DFT-r2SCAN run on hexagonal close-packed lutecium finished: electronic density of states near the Fermi level (within about 0.2 eV) = 1.638 states/eV per atom, mean magnitude of the group velocity on the Fermi surface = 3.052 10⁵ m/s, Hill shear modulus = 30.03 GPa, VRH-averaged elastic modulus E = 74.19 GPa, C11 = 92.71 GPa, C12 = 33.10 GPa; vs measured: shear modulus 27.2 GPa (single crystal, Hill average of measured single-crystal constants), Young's modulus 68.6 GPa, C11 86.2 GPa (295 K, measured values compiled by Hearmon), C12 32 GPa (single crystal)
DFT-PBEsol run on Nb3WAl2C2 (#156) finished: electronic density of states near the Fermi level (within about 0.2 eV) = 0.369 states/eV per atom
DFT-r2SCAN run on ZrRuNb2N4 (#187), on the lattice of ZrTaNb2N4 (remark: doubtful) finished: electronic density of states near the Fermi level (within about 0.2 eV) = 0.527 states/eV per atom
DFT-PBEsol run on SnGe (R-3m) (remark: doubtful) finished: electronic density of states near the Fermi level (within about 0.2 eV) = 0.068 states/eV per atom
vdW-DF-cx run on TaNbS8 (P422), +1.2% shear strain between [100] and [001] finished: electronic density of states near the Fermi level (within about 0.2 eV) = 0.255 states/eV per atom
DFT-r2SCAN run on β-MgPd3 (#221), on the lattice of TiPd3 finished: electronic density of states near the Fermi level (within about 0.2 eV) = 0.860 states/eV per atom, mean magnitude of the group velocity on the Fermi surface = 3.382 10⁵ m/s, ħω_p (directional average) = 6.181 eV, directionally averaged resistivity–mean free path product = 8.093 10⁻¹⁶ Ω m²
DFT-PBE run on Ni3Si (Pm-3m) (remark: doubtful) finished: electronic density of states near the Fermi level (within about 0.2 eV) = 0.473 states/eV per atom
DFT (LDA) run on D022 titanium trialuminide, +1.5% biaxial strain in the (001) plane finished: electronic density of states near the Fermi level (within about 0.2 eV) = 0.469 states/eV per atom, mean magnitude of the group velocity on the Fermi surface = 4.306 10⁵ m/s, E(ε) − E(0) = 5.910 meV/atom, ⟨σ∥⟩ (tension positive) = 3.978 GPa
DFT-PBEsol run on gamma′-TaCo3 finished: electronic density of states near the Fermi level (within about 0.2 eV) = 0.968 states/eV per atom, mean magnitude of the group velocity on the Fermi surface = 2.576 10⁵ m/s, Hill shear modulus = 152.4 GPa, VRH-averaged elastic modulus E = 385.7 GPa, C11 = 420.0 GPa, C12 = 200.8 GPa
DFT (LDA) run on hexagonal close-packed titanium finished: electronic density of states near the Fermi level (within about 0.2 eV) = 1.081 states/eV per atom, mean magnitude of the group velocity on the Fermi surface = 2.507 10⁵ m/s
WC run on rhombohedral Sb (R-3m), -2% biaxial strain in the (10-10) plane (remark: doubtful) finished: electronic density of states near the Fermi level (within about 0.2 eV) = 0.108 states/eV per atom
DFT-r2SCAN run on Heusler ScCu2In (Fm-3m) finished: electronic density of states near the Fermi level (within about 0.2 eV) = 0.342 states/eV per atom, mean magnitude of the group velocity on the Fermi surface = 6.402 10⁵ m/s